Within LDA, Al3 Cu3 Nb1 Ta1 (P4mm, no. 99) is found to have an average volume per atom of 14.2 Å³ per atom.

Co3 W1 Zr2 (R-3m, no. 166) was studied in r2SCAN, where its average volume per atom equals 15.1 Å³ per atom.

Am1 O3 Sc1 (Pnma, no. 62) was studied in r2SCAN, where its average volume per atom equals 12.8 Å³ per atom.

NaAlSTe (I212121) was studied in PBEsol, where its average volume per atom equals 26.7 Å³ per atom.

Within rSCAN, In1 Ir1 Rh1 Ti1 (I-4m2, no. 119) is found to have an average volume per atom of 15.6 Å³ per atom.

Li1 Lu1 Ni1 Si1 (F-43m, no. 216) was studied in PBEsol, where its average volume per atom equals 13.9 Å³ per atom.

When Ag1 Sb1 Te2 (P4/mmm) is measured, the volume is 27.91 Å³/atom (293 K, diffraction). Within r2SCAN+rVV10, Ag1 Sb1 Te2 (P4/mmm, no. 123) is found to have an average volume per atom of 27.7 Å³ per atom.

In3 Se8 U1 Y3 (R-3m, no. 166) was studied in r2SCAN+rVV10, where its average volume per atom equals 29.9 Å³ per atom.

Within PET-OMAD-S (machine-learned potential), Ag1 Si3 Sr1 (I4mm, no. 107) is found to have an average volume per atom of 19.3 Å³ per atom.

When unstrained GdVO4 (I41/amd) is measured, the volume is 13.86 Å³/atom (293 K, diffraction). Within PBEsol, zircon-type GdVO4 (+0.5% uniaxial deformation along [110]) is found to have an average volume per atom of 13.6 Å³ per atom.

L12 Ni3Ga was studied in HSE06 (remark: doubtful), where its average volume per atom equals 11.3 Å³ per atom.

Experimentally, unstrained ZnSnAs2 (I-42d) has a volume of 25.04 Å³/atom (diffraction). Within HSE06, chalcopyrite ZnSnAs2 ((001) in-plane biaxial strain of -1.5%) is found to have an average volume per atom of 25.0 Å³ per atom.

Cd1 O2 Sn1 (Pmn2_1, no. 31) was studied in PBEsol, where its average volume per atom equals 15.3 Å³ per atom.

Within r2SCAN+U, O6 Sc1 Ti1 V2 (R3, no. 146) is found to have an average volume per atom of 10.7 Å³ per atom.

Within r2SCAN+D3(BJ), S4 Se2 Zr3 (P31m, no. 157) is found to have an average volume per atom of 23.7 Å³ per atom.

Within optB86b-vdW, Ag2HgSe2 (C2/m) is found to have an average volume per atom of 24.9 Å³ per atom.